First-principles data

Ba3LuCrS6 (R-3c)
functional: HSE06
theoretical E_gap: 2.93 eV

monoclinic Bi2W3O10(TeO3)2 (C2/c), Ta-for-Te substitution
functional: the study of a defect in HSE06 (with r2SCAN's lattice and size correction)
donor level below the CBM (HSE06): 1.01 eV
defect acceptor ionization energy EA − EV calculated with HSE06: 3.42 eV
min(ET − EV, EC − ET) for the deepest defect level in HSE06: 1.01 eV

orthorhombic lanthanum rhodate
functional: revPBE+D3
volume per atom: 12.5 Å³/atom
lab value: volume 12.43 Å³/atom (294 K, diffraction)

monoclinic AgAuTeSe3 (P21/m)
functional: HSE06 + SOC
undoped Seebeck coefficient along the third-best conducting direction at 300 K: 49 μV K⁻¹
undoped Seebeck coefficient along the third-best conducting direction at 600 K: 66 μV K⁻¹
undoped Seebeck coefficient along the third-best conducting direction at 900 K: 71 μV K⁻¹